| Compound | Symmetry | System | Method | Remark | Result | measured |
|---|---|---|---|---|---|---|
| CaMnHf₂Se₆ | C2/m, no. 12 | - | DFT (r2SCAN) | - | maximum on-site magnetic moment 4.39 Bohr magnetons; Js 0.00 T; lowest energy among non-FM spin configurations, referenced to FM -1 meV per magnetic atom | - |
| Al₂GeSe | Pmc2₁, no. 26 | - | hybrid DFT (HSE06) | - | theoretical electronic band gap 1.39 eV | - |
| InF4 | C2/m | - | r2SCAN+rVV10 | - | 46 component of the elastic stiffness tensor in Voigt notation 2.7 GPa | - |
| Y₂Cu₂O₂SeS | P4mm, no. 99 | CB electrons | HSE06 with spin–orbit coupling | - | S (300 K, doping 1e+18 cm⁻³) -359 μV K⁻¹; S (300 K, doping 1e+19 cm⁻³) -174 μV K⁻¹; S (300 K, doping 1e+20 cm⁻³) -54 μV K⁻¹ | - |
| DySi₃O | P-3m1, no. 164 | - | Boltzmann equation in r2SCAN+rVV10 | - | off-diagonal fraction κOD/κL at 300 K (BTE, r2SCAN) 2.77 %; mean relative phonon linewidth at 300 K (dispersion-corrected r2SCAN) 0.8 %; orientation-averaged phonon thermal conductivity at 300 K from r²SCAN Boltzmann transport calculations 17.73 W m-1 K-1 | - |
| CdZnGe₂P₄(110) surface | I-4, no. 82 | outermost layer CdGeP₂, subsurface P, from the bulk band edges | hybrid DFT (HSE06) | - | surface ionization potential 5.59 eV | - |
| BaSnSi₃O₉ | P-6c2, no. 188 | substitutional Sb on the Sn site (Sb_{Sn}) | hybrid DFT (HSE06) | - | (−/+) transition level above the valence band 4.32 eV; (−/+) transition level below the conduction band 1.48 eV | - |
| Sr3LaY2Te6 | C2/m | - | r2SCAN+rVV10 | - | plasma frequency 3.59 eV; root-mean-square Fermi velocity 6.04 ×10⁵ m/s; product of resistivity and mean free path 23.9 ×10⁻¹⁶ Ω m²; ωp,min 2.99 eV; ωp,max 3.87 eV; figure of merit ρλ along the optimal transport axis 20.8 ×10⁻¹⁶ Ω m² | - |
| La₃PdPt₂Sn₃ | P-62m, no. 189 | - | DFT (r2SCAN) | - | La 5d partial density of states at the Fermi level per eV per La atom 0.35; La 4f partial density of states at the Fermi level per eV per La atom 0.054; Pd 4d partial density of states at the Fermi level per eV per Pd atom 0.24; Pt 5d partial density of states at the Fermi level per eV per Pt atom 0.11; Sn 5s partial density of states at the Fermi level per eV per Sn atom 0.071; Sn 5p partial density of states at the Fermi level per eV per Sn atom 0.23 | - |
| Ca₃WN₃ | P6₃/m, no. 176 | - | DFT (r2SCAN) | - | interstitial electron count per f.u. 0.10 | - |
| Ag₆SnF₁₂ | R-3, no. 148 | - | DFT (r2SCAN) | - | mean atomic volume 15.1 A^3/atom | - |
| TeSe(010) surface | P1, no. 1 | - | r2SCAN+rVV10 | - | surface energy 0.22 J m-2 | - |
| In₂AlSb₃ | P3m1, no. 156 | - | PBEsol+D3(BJ) | - | enthalpy of formation 0.00 eV atom⁻¹ | - |
| Ca2IrZn3 | P63/mmc | - | DFT (r2SCAN) | metallic, and in good metals electrons carry most of the heat | ratio of bulk to shear moduli (K/G) 2.28; P-wave velocity VP 4.14 km/s; transverse wave speed cT 2.18 km/s; vm 2.43 km/s; Debye temp. 274 K; lower limit of lattice thermal conductivity 0.67 W m-1 K-1 | - |
| Zr₈Re(40-3) surface | C2/m, no. 12 | - | DFT (r2SCAN) | - | work function φ 3.93 eV | - |
| CaZrAu2Ga2 | P-6m2 | - | DFT (r2SCAN) | - | theoretical electronic band gap 0.00 eV | - |
| stannous hydrogen phosphate | P2₁/c, no. 14 | - | r2SCAN+rVV10 | - | formation energy relative to the convex hull 0.0 meV atom⁻¹; cohesive energy per atom 4.87 eV atom⁻¹; density 4.06 g/cm3; DFT+SOC formation energy -1.900 eV atom⁻¹ | density = 4 g/cm³ |
| Ti₂NbZn₂ | P-1, no. 2 | - | DFT (r2SCAN) | - | titanium 3d occupation number per atom 3.0; band center ε_3d − EF of occupied Ti states -1.33 eV; niobium 4d occupation number per atom 4.8; band center ε_4d − EF of occupied Nb states -1.68 eV; zinc 3d occupation number per atom 9.9; band center ε_3d − EF of occupied Zn states -7.24 eV | - |
| Sr₃SF₃ | R-3, no. 148 | - | DFT (r2SCAN) | - | n-type DOS effective mass 1.6 mₑ; Nc at 300 K 4.9e+19 cm^-3; CB1–CB2 separation 0.39 eV; effective mass of holes 4.2 mₑ; hole density-of-states effective mass 12 mₑ; effective density of states in the valence band at 300 K 1e+21 cm^-3 | - |
| Ta₂Pd | P4/nmm, no. 129 | under +0.75% shear between [001] and [100] | DFT (PBEsol) | - | lowest zone-center optical phonon frequency (negative if imaginary) 82.32 cm^-1 | - |
| Sc₅Mg₂Pd₂In | P4/mbm, no. 127 | - | DFT (r2SCAN) | - | theoretical electronic band gap 0.00 eV | - |
| Tl₃NiMn₂Cl₉ | P-3m1, no. 164 | - | r2SCAN+U | - | unsigned on-site spin magnetic moment (Ni, w/ SOC) 1.64 Bohr magnetons; unsigned on-site spin magnetic moment (Mn, w/ SOC) 4.43 Bohr magnetons | - |
| CaAl2Si2-type BaCd₂As₂ | - | absolute temperature 300 K | r2SCAN+rVV10 | - | κL along a 4.1 W m-1 K-1; lattice contribution to the b-axis thermal conductivity 4.1 W m-1 K-1; LTC along the c-axis 2.9 W m-1 K-1 | thermal conductivity = 2.83 W/(m K) (polycrystal, 295 K, laser flash) |
| Ba₂ZnHfSe₅ | Cmc2₁, no. 36 | - | r2SCAN+rVV10 | - | n-type DOS effective mass 0.77 mₑ; Nc at 300 K 1.7e+19 cm^-3; CB1–CB2 separation 0.23 eV; effective mass of holes 1.1 mₑ; hole density-of-states effective mass 1.1 mₑ; effective density of states in the valence band at 300 K 2.9e+19 cm^-3 | - |
| CdTh₃Pa₂Te₄ | P4/mmm, no. 123 | - | r2SCAN+rVV10 | - | density 10.62 g/cm3; E_hull (compound itself excluded from the hull) 165 meV atom⁻¹; cohesive energy per atom 5.22 eV atom⁻¹; density of states at the Fermi level 0.51 per eV per atom | - |
| La₃Pd₇B₂ | R-3m, no. 166 | - | DFT (r2SCAN) | - | DOS at the Fermi level 0.57 per eV per atom | - |
| Sr₂La₂O₅ | Cmce, no. 64 | p-type conduction | r2SCAN with spin–orbit coupling | - | max. power factor/τ (T = 300 K) 11 ×10¹⁰ W/(m K² s); max. power factor/τ (T = 600 K) 22 ×10¹⁰ W/(m K² s); max. power factor/τ (T = 900 K) 25 ×10¹⁰ W/(m K² s) | - |
| Y₂CuO₄ | I4/mmm, no. 139 | - | DFT (PBEsol) | - | density 5.997 g/cm3; average nearest-neighbour interatomic distance 2.092 angstrom; lattice parameter along the a axis 3.826 angstrom; lattice parameter c 11.55 angstrom; avg. NN distance at the Y site (8 neighbors) 2.409 angstrom | a = 3.86, c = 11.72 Å (powder, X-ray diffraction) |
| LaSi5 | Immm | - | DFT (PBEsol) | - | transverse elastic wave velocity in the polycrystal 3.363 km/s; Debye characteristic temperature from elastic data 425.1 K | - |
| Cs₂KVBr₆ | Fm-3m, no. 225 | - | MACE-MPA-0 (machine-learned potential) | - | lowest zone-center optical phonon frequency (negative if imaginary) 17.92 cm^-1 | - |
| Mg₂In₆Ga | C2/m, no. 12 | - | DFT (r2SCAN) | - | In 5s partial density of states at the Fermi level per eV per In atom 0.13; In 5p partial density of states at the Fermi level per eV per In atom 0.29; Ga 4s partial density of states at the Fermi level per eV per Ga atom 0.15; Ga 4p partial density of states at the Fermi level per eV per Ga atom 0.33 | - |
| corundum-type diindium trioxide | R-3c, no. 167 | p-type conduction | r2SCAN with spin–orbit coupling | - | max. power factor/τ (T = 300 K) 35 ×10¹⁰ W/(m K² s); max. power factor/τ (T = 600 K) 46 ×10¹⁰ W/(m K² s); max. power factor/τ (T = 900 K) 50 ×10¹⁰ W/(m K² s) | - |